Computed values

cubic perovskite SrCsF3 was studied in DFT (r2SCAN), where its non-SOC r2SCAN band gap equals 7.18 eV.

A N(S) center in monoclinic ScAgCaS3 in P2_1/m (Wyckoff position 2e at (0.57, 0.25, 0.37)) was studied in r²SCAN with HSE06 band edges, where its acceptor ionization energy (0/-) equals 0.02 eV and its E_c − ε(0/-) equals 1.54 eV.

tetragonal RhNi12Fe3 in P4/mmm was studied in DFT (r2SCAN), where its magnetic moment equals 1.15 μB per atom.

tetragonal Al6Y2Ca in I4_1/amd (compare: mixture) was studied in RPBE against the same mixture relaxed again, where its E_RPBE(compound) − E_RPBE(competing-phase mixture) equals 11 meV atom⁻¹.

Within DFT (r2SCAN), orthorhombic AuYBaS3 in Cmcm is found to have an effective mass of electrons along the crystallographic a axis of 0.52 m_0, a c-axis electron effective mass of 1.4 m_0 and a b-axis electron effective mass of 1.6 m_0.

rhombohedral UCe3N6 in R-3 was studied in hybrid DFT (HSE06), where its calculated minimum vertical gap between the valence and conduction bands equals 2.51 eV, its calculated band gap including spin-orbit coupling equals 2.39 eV and its calculated minimum direct band gap with spin-orbit coupling equals 2.39 eV.

monoclinic GaLaTe2 in P2_1/m was studied in G0W0@r²SCAN, where its calculated G₀W₀ gap equals 1.72 eV.

Within DFT (r2SCAN), orthorhombic Au3Ag2Sr in Cmcm is found to have a N_4d(E_F) of Sr in states/(eV·Sr atom) of 0.30, a N_4d(E_F) of Ag in states/(eV·Ag atom) of 0.054 and a N_5d(E_F) of Au in states/(eV·Au atom) of 0.061.

Within r²SCAN+U, monoclinic VSr2F6 in P2_1/c is found to have a mean V spin magnetic moment including the spin polarization it induces of 3 Bohr magnetons.

In4SeS in R3m (1 + 1 superlattice) was studied in DFT (r2SCAN), where its formation enthalpy equals -0.38 eV atom⁻¹.

orthorhombic AlZnSbTe in Pmm2 was studied in r²SCAN+rVV10, where its formation enthalpy equals -0.34 eV atom⁻¹.

orthorhombic PtMg2O4 in Pbam was studied in DFT (r2SCAN), where its electron band mass equals 0.84 m_0.

Within Boltzmann equation in r²SCAN, Cu2GaAlS4 in I-4 is found to have a proportion of κ_L due to wave-like phonon tunnelling at 300 K (Boltzmann equation, r2SCAN) of 1.43 %, a κ_L,max/κ_L,min at 300 K (r2SCAN, BTE) of 1.05, a smallest eigenvalue of the κ_L tensor at 300 K (r2SCAN-BTE) of 7.88 W/(m·K), a r2SCAN average phonon linewidth-to-frequency ratio at 300 K of 2.6 % and a mean phonon thermal conductivity at 300 K calculated with the r2SCAN functional of 8.17 W/(m·K).

tetragonal CuN2O6 in I4_1/a was studied in r²SCAN+U, where its shear modulus equals 2 GPa and its tensile modulus equals 4 GPa.

orthorhombic MoW2Ti3B4 in Amm2 was studied in DFT (r2SCAN), where its CIELAB lightness L* equals 78, its a* coordinate in CIELAB color space equals -1, its CIELAB b* (+ yellow, − blue) equals 3 and its C* (CIELAB color) equals 3.

Within DFT (r2SCAN), monoclinic Ga2Ag4La3 in C2/m is found to have an optical absorption per unit volume of a small spherical particle in water between 400 and 700 nm of 29 μm²/μm³ and an optical absorption per unit volume of a small spherical particle in water between 700 and 1350 nm of 5.6 μm²/μm³.

orthorhombic InPb2Na2Br7 in Imm2 was studied in r²SCAN+rVV10, where its nearest-neighbour Na–Br distance equals 2.94 Å, its nearest-neighbour Pb–Br distance equals 2.95 Å and its nearest-neighbour In–Br distance equals 3.29 Å.

Within DFT (r2SCAN), tetragonal PtSi in I4/mcm is found to have a volume per atom of 19.6 Å^3/atom. In the lab, PtSi (Pnma) shows a volume of 14.79 Å³/atom (diffraction).

monoclinic VTi3Li3O8 in C2/m was studied in r²SCAN+U shifted to the HSE06 gap, where its direct-transition absorption onset at α = 10 × 10⁴ cm⁻¹ equals 1.61 eV, its direct optical absorption coefficient α at λ = 589 nm equals 29 per μm and its theoretical maximum power conversion efficiency of a 0.5 μm thick solar cell from direct absorption equals 29.8 %.

Fm-3m CaF2(110) on I-42d CuInS2(110) was studied in r²SCAN+rVV10, where its W_sep equals 0.764 J m-2, its smallest cross-interface atomic separation equals 2.15 Å and its interfacial dipole energy equals -1.98 eV.

Within HSEsol+SOC, cubic GaV6Sb in Pm-3 is found to have an average DOS within approximately ±0.2 eV of the Fermi level of 0.974 states/eV per atom.

Within DFT (r2SCAN), the (100) tetragonal ReMgSr2O6 surface in I4/m (top layer O, then O) is found to have an azimuthally averaged tensile surface stress of 0.3 N/m.

Within DFT-LDA, α-GeSe (under uniaxial strain of -1% in the [010] direction) is found to have a minimum optical phonon frequency ω_min at the Γ point (imaginary modes negative) of 33.92 cm⁻¹.

Within DFT (r2SCAN), NdRh2Si2 in I4/mmm is found to have a free-carrier plasma energy without interband screening of 4.26 eV, an unscreened plasma energy (minimum over polarisation directions) of 3.67 eV, a lowest bulk plasmon energy of 2.60 eV, a width of the transparent region above the plasmon frequency of 0.00 eV, a localized surface plasmon resonance quality factor −ε_1/ε_2 at 633 nm of 0.15 and a fraction of incident sunlight absorbed by an opaque specimen of 43 %.